According to r2SCAN, averaged at 300 K, tetragonal double perovskite Sr$_{2}$GaSbO$_{6}$ has an avg. m$_{h}$* of 1.74 mₑ.
At the DFT (r2SCAN) level, BaFe$_{4}$S$_{5}$ in C2/m shows a mass density of 3.70 g/cm^3 and a cohesion energy of 4.46 eV per atom.
According to DFT (LDA), a 2D sheet of MnZnPCl in R3m (1 layer thick) (remark: not the ground state; doubtful: the k-mesh, or the interpolation on it, may be too coarse) has a magnetic moment of 1.23 Bohr magnetons per atom.
According to PBE+rVV10L, hcp Mg in P63/mmc (+1.5% biaxial strain in the (10-10) plane) has a minimum optical phonon frequency ω$_{min}$ at the Γ point (imaginary modes negative) of 117.1 1/cm.
According to r2SCAN linear response, Monte Carlo, NiCN$_{2}$ in Pnnm has a T_N (linear response) of 165 K.
According to VASP (PBEsol), 1100 °C-grown MoS$_{2}$ + 50% WS$_{2}$ alloy (anion share 0.1, Nb dopant at 10^18 atoms/cm³) has a log₁₀ of the free-hole density n$_{h}$ in cm⁻³ of 17.59, an acceptor depth of 0.104 eV, a log10 of the solid solubility limit in atoms/cm³ of 20.51 and a dopant supersaturation of -1.11 eV.
According to DFT-PBEsol, Ga$_{3}$Ni$_{2}$ in P-3m1 has a volume of 13.5 A^3/atom. When it is measured, the volume is 13.89 Å³/atom (diffraction).
At the DFT-PBE level, the (110) surface of ordered Zr$_{0.5}$Ti$_{0.5}$C in P4/mmm (6.8 Å thick layer) shows an electronic DOS in a window of about ±0.2 eV centered on the Fermi energy of 0.263 states/eV per atom.
According to DFT (LDA), BaSrCuO$_{2}$Br in R3m (superlattice period 1 + 1) has a theoretical bandgap of 2.40 eV.
At the PBEsol+U+V (U and V by linear response) level, La$_{2}$FeAlO$_{6}$ in P2$_{1}$/c (element: Fe) shows a PBEsol+U+V band gap of 3.25 eV.
At the PET-OMAD-S (machine-learned potential) level, wurtzite MgSe in P6$_{3}$mc shows a ΔE$_{f}$ of -1.22 eV per atom. In the lab, MgSe (phase not stated) shows a formation enthalpy of -65.2 kcal/mol, or -1.41 eV/atom (298 K).
At the r2SCAN+rVV10 level, Fe(OH)$_{3}$ in R3c shows a mass density of 3.31 g/cm^3, a decomposition energy ΔE$_{d}$ (compound minus competing phases) of 38 meV atom⁻¹ and a cohesion energy of 4.19 eV per atom. Experimentally, Fe(OH)3 (monoclinic, P21/c) has a density of 3120 kg/m³. Experimentally, Fe(OH)3 (phase not stated) has a cohesive energy of 2639.8 kJ/mol, or 3.9085 eV per atom (298 K).